Calculated properties

CaZrSi2O7 (C2) by r2SCAN => B_0 147 GPa
GaN (P-6m2) by r²SCAN+rVV10 => B_0 103 GPa [experiment: GaN (hexagonal, P63mc): bulk modulus 194 GPa (Voigt average of measured single-crystal stiffnesses)]
Ge2Te3 (P1) by r²SCAN+D4 => B_0 11 GPa
β-SbO2 (C2/c) by r2SCAN => B_0 103 GPa [experiment: bulk modulus 105 GPa (powder, 296 K, synchrotron XRD in a diamond anvil cell)]
CH5NTeZn (Pbca) by r²SCAN+rVV10 => B_0 17 GPa
ThCu2 (P6/mmm) by r2SCAN => B_0 102 GPa
ScPtCuIn (F-43m) by PBEsol => B_0 136 GPa
TiTa4B6 (Cmmm) by r2SCAN => B_0 292 GPa
Ba6ZrO8 (I4/mmm) by r2SCAN => B_0 85 GPa
Ho4FeGa12 (Im-3m) by r2SCAN => B_0 85 GPa
ZrRh2Pd (P4/mmm) by r2SCAN => B_0 215 GPa
SnTl2Se2O8 (R-3m) by SevenNet-l3i5 (machine-learned potential) => B_0 18 GPa
HfFeAs (P-62m) by PET-OMat-S (machine-learned potential) (remark: not the ground state) => B_0 156 GPa
Ti4V3Mo4 (C2/m) by r2SCAN => B_0 158 GPa
Y6Al2O (Fm-3m) by r2SCAN => B_0 65 GPa
BeO (Pnma) by r²SCAN+rVV10 => B_0 206 GPa [experiment: BeO (hexagonal, P63mc): bulk modulus 224.4 GPa (from single-crystal elastic constants)]
Y2MgMnO6 (C2/m) by r²SCAN+U => B_0 169 GPa
Al5Bi2AsSe3 (Pmm2) by PBEsol => B_0 33 GPa
Y2Rh2Zn15 (R-3m) by r2SCAN => B_0 103 GPa
BaNiN (Pnma) by r2SCAN => B_0 62 GPa
CaYCu4 (Imm2) by r2SCAN => B_0 74 GPa
TaV3Se8 (R-3m) by r²SCAN+rVV10 => B_0 36 GPa
KCuC2 (P4/mmm) by SevenNet-l3i5 (machine-learned potential) => B_0 32 GPa
La2Rh4NiPdB2 (I4/mmm) by PBEsol => B_0 176 GPa
SrCu2Ga3 (Cmcm) by r2SCAN => B_0 79 GPa
Ag3GeP7 (P2_1/m) by r2SCAN => B_0 76 GPa
MgPtPdSn (F-43m) by HSEsol => B_0 148 GPa
AlB2-type VB2 (P6/mmm) by BEEF-vdW => B_0 285 GPa [experiment: bulk modulus 322 GPa]
Pu3Co (Cmcm) by r2SCAN => B_0 46 GPa
La3Cu4Zn2 (C2/m) by r2SCAN => B_0 64 GPa
BaAg2SbAs (P4/nmm) by r²SCAN+rVV10 => B_0 64 GPa
Pd3As (I-4) by r2SCAN => B_0 164 GPa